Calculations on orthorhombic Sr-Ca-Pd-Ag compound SrCaPdAg [#38] with r²SCAN yield a Sr 4d contribution to N(E$_F$) in states per eV per Sr atom of 0.49, a Ca 3d contribution to N(E$_F$) in states per eV per Ca atom of 0.31, a Pd 4d contribution to N(E$_F$) in states per eV per Pd atom of 0.099 and an Ag 4d contribution to N(E$_F$) in states per eV per Ag atom of 0.021.
Calculations on tetragonal LiNaSO$_4$ [#82] with PBEsol yield a CBM effective mass of 0.61 m_0.
With r²SCAN, we obtain for monoclinic MgRh$_2$Ge$_2$ (magnesium rhodium germanide) [#11] a heat of formation of -0.51 eV per atom.
With PBEsol, we obtain for CdSiBi2 [I-42d] a wavenumber of the lowest-lying optical phonon at the Brillouin zone centre (negative if imaginary) of 11.70 cm^-1.
With r2SCAN+U, we obtain for BaMnSnF6 [P3] (remark: without LO-TO splitting) a maximum zone-center phonon frequency (no LO-TO splitting) of 420 cm^-1.
With r2SCAN+rVV10 shifted to the HSE06 gap, we obtain for β-Nb$_3$Cl$_8$ [#166] a long-wavelength refractive index of 2.64, a high-frequency relative permittivity of 6.99, a real refractive index (589 nm) of 2.41, an optical birefringence (λ → ∞) of 0.339, a birefringence Δn at 589 nm of 0.723 and a photon energy hν at the 1 per micron onset of direct absorption of 1.34 eV.
Calculations on orthorhombic Pb$_3$CdSeTe$_3$ [#38] with PET-OMat-S (machine-learned potential) yield a Voigt–Reuss–Hill shear modulus of 16.15 GPa, a Young's modulus E in the Hill approximation of 41.99 GPa, a ν$_{VRH}$ of 0.300, a polycrystalline P-wave velocity of 2.735 km/s, a transverse wave speed c$_T$ in a polycrystalline solid of 1.463 km/s and a Debye temperature from elastic constants of 151.8 K.
Calculations on monoclinic TlAg$_2$F$_6$ (thallium silver fluoride) [#14] with r²SCAN yield a μ_Ag of 0.33 μB.
With HSE06, we obtain for tetragonal Ni$_2$IrSb (nickel iridium antimonide) [#123] a calculated bandgap of 0.00 eV.
With r2SCAN + spin-orbit coupling, we obtain for RaSr3Cl8 [I4/mmm] an E$_g$ (r2SCAN+SOC) of 5.81 eV.
With r2SCAN shifted to the HSE06 gap, we obtain for orthorhombic Li$_2$Ba$_3$Si$_2$ (lithium barium silicide) [#57] a calculated absorption onset energy minus bandgap of 0.46 eV, a photon energy hν at the 10 per micron onset of direct absorption of 1.26 eV, an absorption coefficient at 589 nm from direct transitions of 59 per μm and an ideal PCE at 0.5 μm absorber thickness (direct transitions only) of 12.7 %.
Calculations on orthorhombic Ca$_2$NbN$_3$ (calcium niobium nitride) [#36] with r²SCAN (remark: without LO-TO splitting) yield a maximum zone-center phonon frequency (no LO-TO splitting) of 815 cm^-1.
With r²SCAN, we obtain for WMoAl2 [Pmmm] a ρ of 9.092 g cm⁻³, an average distance from each atom to its closest neighbor of 2.703 Å, a unit-cell parameter a of 2.705 Å, a unit-cell parameter b of 4.165 Å, a lattice constant c of 5.411 Å and a mean distance between the aluminum site and the 12 closest atoms of 2.787 Å.
Calculations on orthorhombic Mg$_3$Fe$_2$O$_7$ (magnesium iron oxide) [#36] with r2SCAN+U shifted to the HSE06 gap yield a refractive index along the a axis at 589 nm of 3.13, a refractive index n$_b$ at 589 nm of 3.66 and a refractive index along the c axis at 589 nm of 5.11.
With r2SCAN + spin-orbit coupling, we obtain for Rb2K5O2Br3 [I4/mmm] an E$_g$ (r2SCAN+SOC) of 1.35 eV.
With r²SCAN, we obtain for the HfPt$_3$/InGaAs$_2$(001) metal-semiconductor junction a γ$_{int}$ of 1.16 J m-2.
With TM, we obtain for hexagonal YSb (yttrium antimonide) [#194] a heat of formation of -1.09 eV per atom. Experiment gives YSb (Fm-3m) a formation enthalpy of -249.3 kJ/mol (powder, high-temperature direct synthesis calorimetry).
With SevenNet-l3i5 (machine-learned potential), we obtain for N-site O (next to 4 Sc and 2 Y) in monoclinic Y$_2$Sc$_3$InN$_6$ (yttrium scandium indium nitride) [#10] (1 in 12) an energy of substitution of -3.05 eV.
Calculations on tetragonal Ba-Au-Ga-Al compound Ba$_2$AuGa$_3$Al$_4$ [#115] with r²SCAN yield a shortest Au–Al distance of 2.64 Å, a shortest Ga–Al distance of 2.64 Å and a shortest Ba–Ga distance of 3.46 Å.
With HSE06+D3, we obtain for β-GaO(OH) a net magnetization of 0.00 Bohr magnetons per atom.
With r²SCAN, we obtain for CaBi2PtO6 [R3] (remark: elastically unstable) a ρ of 8.77 g cm⁻³.
Calculations on monoclinic RbTaP$_2$O$_8$ [#12] with PBEsol (remark: doubtful) yield a CBM effective mass of 1.19 m_0.
Calculations on HgGa4As4S [R3m] with r²SCAN yield an elastic shear modulus of 40.2 GPa, a Young's modulus E of 101 GPa, a ν of 0.26, a ρ of 5.78 g cm⁻³, a bulk modulus −V(∂P/∂V) of 69.2 GPa and a universal anisotropy of 0.56.
Calculations on rhombohedral CaLaBiTe (calcium lanthanum bismuth telluride) [#160] with HSE06 + spin-orbit coupling yield a thermopower S (undoped, a direction, 300 K) of -98 μV K⁻¹, a thermopower S (undoped, a direction, 600 K) of -92 μV K⁻¹, a thermopower S (undoped, a direction, 900 K) of -87 μV K⁻¹, an intrinsic Seebeck coefficient along the c axis at 300 K of -167 μV K⁻¹, an intrinsic Seebeck coefficient along the c axis at 600 K of -125 μV K⁻¹ and an intrinsic Seebeck coefficient along the c axis at 900 K of -108 μV K⁻¹.